We ran r2SCAN+rVV10 on ThPuBr5 (P2_1/m, no. 11) and found that its mean atomic volume is 30 Å3/atom.
When CdCN2 (R-3m, no. 166) (ε_biax = +1% in the (0001) plane) is calculated with r2SCAN, the mean atomic volume is 13 Å3/atom. In the lab, unstrained CdCN2 (R-3m) shows a volume of 13.10 Å³/atom (diffraction).
We ran r2SCAN on Rb2H7P3O9 (P-1, no. 2) and found that its mean atomic volume is 14 Å3/atom.
We ran r2SCAN on SrZnO2 (R-3m, no. 166) and found that its mean atomic volume is 19 Å3/atom. In the lab, SrZnO2 (Pnma) shows a volume of 13.90 Å³/atom (diffraction).
We ran PBEsol on CoCuAl (P3m1, no. 156) and found that its mean atomic volume is 12 Å3/atom.
We ran HSEsol on SrLaCo (Cmcm) and found that its mean atomic volume is 32 Å3/atom.
We ran r2SCAN on wurtzite BP (P63mc) and found that its mean atomic volume is 12 Å3/atom. When BP (F-43m) is measured, the volume is 11.68 Å³/atom (diffraction).
When Tl2Nb3Br9 (C2/m, no. 12) is calculated with r2SCAN+rVV10, the mean atomic volume is 29 Å3/atom. In the lab, it shows a volume of 28.82 Å³/atom (diffraction).
We ran MS1 on NaGaSiO4 (I-4, no. 82) and found that its mean atomic volume is 14 Å3/atom.
When Ti2VO4 (P-1, no. 2) is calculated with r2SCAN+U, the mean atomic volume is 12 Å3/atom.
When chalcopyrite LiGaTe2 is calculated with PBE+D3, the mean atomic volume is 29 Å3/atom.
When TiAl3-type Pd3In (I4/mmm) is calculated with PBEsol, the mean atomic volume is 16 Å3/atom.
We ran PBEsol on MgTl2P2 (P6_3/mmc, no. 194) and found that its mean atomic volume is 24 Å3/atom.
We ran r2SCAN on paramontroseite VO2 (Pnma) (-1% uniaxial strain along [001]) and found that its mean atomic volume is 11 Å3/atom. In the lab, unstrained VO2 (Pnma) shows a volume of 11.21 Å³/atom (diffraction).
We ran rVV10 on ScSbSe3 (P21/m) and found that its mean atomic volume is 27 Å3/atom.
We ran revTPSS on YAg (Pm-3m) and found that its mean atomic volume is 23 Å3/atom. Experimentally, YAg (Pm-3m) has a volume of 23.70 Å³/atom (diffraction).